Calculated properties

[PET-MAD, harmonic, at constant volume, on a structure that the potential relaxed and DFT didn't] orthorhombic MoNb₂O₆ in Pbcn: lattice specific heat C_v at 298 K (harmonic phonons, ML potential) = 176.4 J/(mol K)
[r²SCAN] CaNiGe in I41md: energy above hull (E_hull) = 48 meV/atom, E_coh = 4.08 eV per atom, D(E_F) = 0.51 per eV per atom, band value of the electronic specific heat coefficient = 3.63 mJ/(mol K²), density = 4.83 g/cm³
[r²SCAN] Ca3NiPd6Pt2 in R-3m: energy above hull (E_hull) = 108 meV/atom, E_coh = 4.44 eV per atom, D(E_F) = 0.64 per eV per atom, band value of the electronic specific heat coefficient = 18.1 mJ/(mol K²), density = 9.35 g/cm³, heat of formation with spin-orbit effects included = -0.524 eV per atom
[PBEsol+DMFT] monoclinic PdSe₂ in P2₁/c, under 1 GPa: electronic specific heat coefficient C_el/T = 2.322 mJ/(mol K²)
[PBEsol+DMFT] tetragonal NbAs in I4₁md: electronic specific heat coefficient C_el/T = 0.296 mJ/(mol K²) [experiment: Sommerfeld coefficient = 0.09 mJ/(mol K²) (below 7 K, by thermal relaxation calorimetry, on three single crystals together)]
[r²SCAN] tetragonal In₃ZnSc₄ in P4/mmm: energy above hull (E_hull) = 10 meV/atom, E_coh = 3.61 eV per atom, D(E_F) = 0.45 per eV per atom, band value of the electronic specific heat coefficient = 8.48 mJ/(mol K²), density = 5.73 g/cm³
[r²SCAN] tetragonal FeLiP in P4/nmm: energy above hull (E_hull) = 0.0 meV/atom, E_coh = 3.81 eV per atom, D(E_F) = 0.11 per eV per atom, band value of the electronic specific heat coefficient = 0.78 mJ/(mol K²), density = 3.71 g/cm³ [experiment: Sommerfeld coefficient = 16.08 mJ/(mol K²) (at low temperatures, from the heat capacity above Tc, on a polycrystal)]
[r²SCAN] rhombohedral AlAg₂CuSc₄ in R-3m: energy above hull (E_hull) = 20 meV/atom, E_coh = 3.98 eV per atom, D(E_F) = 0.71 per eV per atom, band value of the electronic specific heat coefficient = 13.36 mJ/(mol K²), density = 5.27 g/cm³
[r2SCAN+U+rVV10] V3O7 in Pmmn: heat capacity C_v at 50 K = 22 J/(mol K), heat capacity C_v at 100 K = 67 J/(mol K), heat capacity C_v at 200 K = 137 J/(mol K), heat capacity C_v at 298 K = 176 J/(mol K), heat capacity C_v at 600 K = 223 J/(mol K), heat capacity C_v at 1000 K = 239 J/(mol K)
[r²SCAN] monoclinic InCuLa₄ in C2/c: energy above hull (E_hull) = 75 meV/atom, E_coh = 3.91 eV per atom, D(E_F) = 1.07 per eV per atom, band value of the electronic specific heat coefficient = 15.12 mJ/(mol K²), density = 6.60 g/cm³
[r²SCAN] orthorhombic PtPdNiMn in Pmmm: energy above hull (E_hull) = 31 meV/atom, E_coh = 4.79 eV per atom, D(E_F) = 0.56 per eV per atom, band value of the electronic specific heat coefficient = 5.28 mJ/(mol K²), density = 12.51 g/cm³, heat of formation with spin-orbit effects included = -0.365 eV per atom
[r2SCAN+rVV10] tetragonal Ca₂LaCBi in P4/mmm: energy above hull (E_hull) = 30 meV/atom, E_coh = 4.43 eV per atom, D(E_F) = 0.32 per eV per atom, band value of the electronic specific heat coefficient = 3.75 mJ/(mol K²), density = 5.61 g/cm³, heat of formation with spin-orbit effects included = -0.632 eV per atom